DFT results

Calculations on the L10 FePd (2 0 1) surface with r2SCAN yield a work function of 4.33 eV.
With r2SCAN, we obtain for the (001) surface of Ca2Pd2Sb in C2/c (ending in Ca over Pd) a work function of 2.59 eV.
With r2SCAN, we obtain for the orthorhombic La2RuRh4B4 (0 1 0) surface in Fmmm, no. 69 a work function of 2.68 eV.
Calculations on the orthorhombic Mg5In6Sn (0 1 1) surface in Immm, no. 71 (In termination above Mg and In) with r2SCAN yield a work function of 3.93 eV.
With r2SCAN, we obtain for the cubic BaLaRh4 (1 0 0) surface in F-43m, no. 216 (half a layer of La termination above 2 Rh) a work function of 2.77 eV.
Calculations on the orthorhombic Hf6Fe5Cu (1 0 0) surface in Immm, no. 71 with r2SCAN yield a work function of 4.15 eV.
With HSE06, we obtain for a thin (100)-oriented layer of Fe2Pd3Ni (~12 Å slab cut parallel to the {112} planes of the tetragonal parent structure) a work function of 4.29 eV.
Calculations on the rhombohedral ScIr3Si7 (11-23) surface in R-3c, no. 167 (Si termination above Si and 2 Si) with r2SCAN yield a work function of 4.74 eV.
Calculations on the orthorhombic MgB4 (0 0 1) surface in Pnma, no. 62 (film thickness 3.7 Å) with PBEsol yield a work function of 4.05 eV.
With r2SCAN, we obtain for the hexagonal ZrWC2 (10-13) surface in P6_3/mmc, no. 194 a work function of 3.43 eV.
Calculations on the hexagonal Hf2TiAl3 (10-10) surface in P6_3/mmc, no. 194 (film thickness 13.9 Å) with PBEsol yield a work function of 4.02 eV.
With r2SCAN, we obtain for the tetragonal LaSnO (0 0 1) surface in P4/nmm, no. 129 (La termination above 2 O) a work function of 3.51 eV.
With r2SCAN, we obtain for the monoclinic MgP4 (0 0 1) surface in P2_1/c, no. 14 (half a layer of P termination above Mg) a work function of 4.67 eV.
With PBEsol, we obtain for an arsenic-on-sulfur substitution (As_S) (next to 2 Hf and 1 Zr) in a sheet of HfZrS2Se2 (1 in every 12 substituted) (remark: doubtful) a work function of 5.86 eV.
With r2SCAN, we obtain for the tetragonal Ca2Pt2Pd2P3 (1 0 0) surface in I-4m2, no. 119 (film thickness 8.2 Å) a work function of 4.23 eV.
With r2SCAN, we obtain for the orthorhombic LaPtO3 (1 1 0) surface in Pbcm, no. 57 (2 O termination above La) a work function of 4.02 eV.
With r2SCAN, we obtain for the (215) surface of Ta2Nb3Re5 in P4/mmm a work function of 4.05 eV.
Calculations on the trigonal TaSi2P4 (0001) surface in P-3m1, no. 164 with r²SCAN+D4 yield a work function of 4.98 eV.
Calculations on an atomically thin sheet of CoC4N2H4Cl2 with PBEsol yield a work function of 4.86 eV.
Calculations on the (11-20) surface of Au3Ag3In2 in P3m1 (7.4 Å film) with r2SCAN yield a work function of 4.32 eV.
With r2SCAN, we obtain for the (110) surface of LaCo2 in I41/amd a work function of 3.22 eV.
Calculations on the monoclinic SrRuO3 (1 1 0) surface in Cm, no. 8 (Sr termination above O and Sr) with r2SCAN yield a work function of 2.75 eV. In the lab, SrRuO3 (perovskite, Pnma) shows a work function of 5.2 eV.
With PBEsol, we obtain for the (11-20) surface of Hf2NiCu3Ga2 in P3m1 (8.2 Å film) a work function of 4.63 eV.
With r2SCAN, we obtain for the orthorhombic Ca2PdPtSn4 (1 0 0) surface in Amm2, no. 38 (half a layer of CaPd termination above Sn) a work function of 3.12 eV.
Calculations on the (102) surface of La2InGa in P4/mmm (ending in La2InGa over La2InGa) with r2SCAN yield a work function of 3.13 eV.
Calculations on the (11-20) surface of PtNi3 in R-3m (6.5 Å film) with PBEsol yield a work function of 4.86 eV.
With LDA, we obtain for the rhombohedral Y2C (10-14) surface in R-3m, no. 166 a work function of 2.99 eV. As measured, Y2C (R-3m) has a work function of 2.9 eV (polycrystal, photoelectron spectroscopy).
With r²SCAN+rVV10, we obtain for the orthorhombic Th2ZnGa3 (1 1 1) surface in Fmmm, no. 69 a work function of 3.96 eV.
Calculations on the (010) surface of Ag8Au3 in C2/m with r2SCAN yield a work function of 4.36 eV.
Calculations on the (001) surface of Ho2Al in Pnma (ending in Ho over Al) with r2SCAN yield a work function of 2.86 eV.
With r2SCAN, we obtain for the tetragonal LaCuAl3 (1 1 2) surface in I4mm, no. 107 (Al termination above LaAl2) a work function of 3.95 eV.
With r²SCAN+rVV10, we obtain for the cubic MnCoIrSi (1 1 0) surface in F-43m, no. 216 a work function of 4.79 eV.